C₆H₄Ag₂N₂O₅ (space group P2₁/c); r2SCAN+rVV10 shifted to the HSE06 gap; RI at 589 nm (19° from the c axis) 1.82; refractive index at 589 nm in a direction 42° from the a axis 2.00; refractive index nb at 589 nm 2.07
CsCmW₂O₈ (space group C2/c); r2SCAN shifted to the HSE06 gap; RI at 589 nm (60° from the c axis) 2.10; refractive index at 589 nm in a direction 20° from the a axis 2.15; refractive index nb at 589 nm 2.16
Tl2Sr3I8 (space group C2/m); r2SCAN shifted to the HSE06 gap with spin–orbit coupling; refractive index at 589 nm approximately along c* 2.01; refractive index nb at 589 nm 2.02; refractive index at 589 nm in a direction 5° from the a axis 2.07
Pb₂GdSbO₆ (space group C2/m); r2SCAN shifted to the HSE06 gap; refractive index at 589 nm approximately along c* 2.34; refractive index nb at 589 nm 2.34; refractive index at 589 nm in a direction 9° from the a axis 2.35
Sr(BF₄)F (space group C2/c); r2SCAN shifted to the HSE06 gap; refractive index nb at 589 nm 1.30; RI at 589 nm (29° from the c axis) 1.30; refractive index at 589 nm in a direction 57° from the a axis 1.32
TlPCl3 (space group P-1); r2SCAN+rVV10 shifted to the HSE06 gap; RI (λ = 589 nm, close to the ac-plane normal) 1.95; RI at 589 nm (3° from the c axis) 2.02; refractive index at 589 nm in a direction 3° from the a axis 5.26
HgSnSe (space group R3m); r2SCAN+rVV10 shifted to the HSE06 gap; no(589 nm) 3.79; refractive index at 589 nm for light polarized along c 4.18
TiTeSe₄ (space group C2/m); r2SCAN+rVV10 shifted to the HSE06 gap; refractive index at 589 nm for light polarized along c 1.99; refractive index nb at 589 nm 3.08; refractive index along a* (λ = 589 nm) 4.02
Pr₄O₃I₄ (space group Pmm2); r2SCAN+rVV10 shifted to the HSE06 gap; index of refraction for a-polarized light (589 nm) 2.12; refractive index nb at 589 nm 2.65; refractive index at 589 nm for light polarized along c 1.92
Cs₂MnZrS₄ (space group Fddd); r2SCAN+rVV10 shifted to the HSE06 gap; index of refraction for a-polarized light (589 nm) 2.17; refractive index nb at 589 nm 2.00; refractive index at 589 nm for light polarized along c 1.97
C₁₀H₆N₈ (space group P2₁/c); r2SCAN+rVV10 shifted to the HSE06 gap; refractive index at 589 nm in a direction 31° from the a axis 1.55; RI at 589 nm (25° from the c axis) 2.08; refractive index nb at 589 nm 2.16
tin disulfide (space group I4̄2d); r2SCAN+rVV10 shifted to the HSE06 gap; no(589 nm) 2.55; refractive index at 589 nm for light polarized along c 2.54; vs measured: SnS2 (P-3m1): refractive index 2.85 (in the basal plane), refractive index 2.16 (along c)
C6H18N4O7S2 (space group P-1); r2SCAN+rVV10 shifted to the HSE06 gap; RI at 589 nm (vibration direction 7° from b) 1.60; refractive index at 589 nm in a direction 36° from the a axis 1.65; RI at 589 nm (49° from the c axis) 1.66
Cs₃BAs₂ (space group C2/c); r2SCAN+rVV10 shifted to the HSE06 gap; RI at 589 nm (51° from the c axis) 2.17; refractive index nb at 589 nm 2.18; refractive index at 589 nm in a direction 31° from the a axis 3.19
Ca₆Bi₂AsP (space group P2₁/c); r2SCAN shifted to the HSE06 gap with spin–orbit coupling; refractive index nb at 589 nm 3.94; refractive index at 589 nm in a direction 7° from the a axis 3.94; refractive index at 589 nm approximately along c* 4.02
ZnInAlS₄ (space group I4̄); r2SCAN shifted to the HSE06 gap; no(589 nm) 2.36; refractive index at 589 nm for light polarized along c 2.35
Cs2PbF4 (space group I4/mmm); r2SCAN shifted to the HSE06 gap; no(589 nm) 1.65; refractive index at 589 nm for light polarized along c 1.64
Rb2PaMoO6 (space group I4/mmm); r2SCAN shifted to the HSE06 gap; no(589 nm) 2.48; refractive index at 589 nm for light polarized along c 2.30
C₈H₅F₆NO₄S₂ (space group Fdd2); r2SCAN+rVV10 shifted to the HSE06 gap; index of refraction for a-polarized light (589 nm) 1.65; refractive index nb at 589 nm 1.57; refractive index at 589 nm for light polarized along c 1.76
benitoite (BaTiSi₃O₉); r2SCAN shifted to the HSE06 gap; no(589 nm) 1.75; refractive index at 589 nm for light polarized along c 1.77; vs measured: refractive index 1.757 (at 589 nm, in the basal plane, visible-light mineral optics), refractive index 1.804 (benitoite, single crystal, at 589 nm, along c)
MoBr6 (space group R-3); r2SCAN+rVV10 shifted to the HSE06 gap; no(589 nm) 1.96; refractive index at 589 nm for light polarized along c 1.60
K₄CeY₃S₈ (space group R3̄m); r2SCAN+rVV10 shifted to the HSE06 gap; no(589 nm) 2.08; refractive index at 589 nm for light polarized along c 1.99
chalcopyrite-ordered InGaAs₂; r2SCAN+rVV10 shifted to the HSE06 gap; no(589 nm) 3.84; refractive index at 589 nm for light polarized along c 3.82
BaFe2Cl8 (space group C2/c); r2SCAN+U+rVV10 shifted to the HSE06 gap; refractive index at 589 nm in a direction 55° from the a axis 1.80; RI at 589 nm (12° from the c axis) 1.83; refractive index nb at 589 nm 1.84